First-principles data

Q: What does DFT-r2SCAN give for cubic YMg3Pt4Sb4 (P-43m)?
A: The average linear thermal expansion coefficient at 300 K is 11.35 ppm/°C, the Grüneisen coefficient at a temperature of 300 K is 1.931, the C_p at 300 K is 294.4 J/(mol K) and the entropy at 298.15 K is 450.5 J/(mol K).

Q: What does DFT-PBEsol give for monoclinic K3LaY2Te6 (C2/m)?
A: The average linear thermal expansion coefficient at 300 K is 18.21 ppm/°C, the Grüneisen coefficient at a temperature of 300 K is 1.372, the C_p at 300 K is 299.5 J/(mol K), the entropy at 298.15 K is 540.7 J/(mol K), the mean high-frequency relative permittivity is 6.815 and the direction-averaged n(0) is 2.611.

Q: What does PET-OMAD-S (machine-learned potential) give for tetragonal B2AsP (P-4m2)?
A: The average linear thermal expansion coefficient at 300 K is 3.410 ppm/°C, the Grüneisen coefficient at a temperature of 300 K is 0.688, the C_p at 300 K is 65.36 J/(mol K) and the entropy at 298.15 K is 54.56 J/(mol K).

Q: What does DFT-r2SCAN give for chalcopyrite CuInSe2 (I-42d)?
A: The average linear thermal expansion coefficient at 300 K is 8.200 ppm/°C, the Grüneisen coefficient at a temperature of 300 K is 0.931, the C_p at 300 K is 96.32 J/(mol K) and the entropy at 298.15 K is 158.96 J/(mol K).
Measurements on it find a linear thermal expansion coefficient of 6.6 10⁻⁶/K and a standard entropy of 158.2 J/(mol K) (298.15 K, adiabatic calorimetry).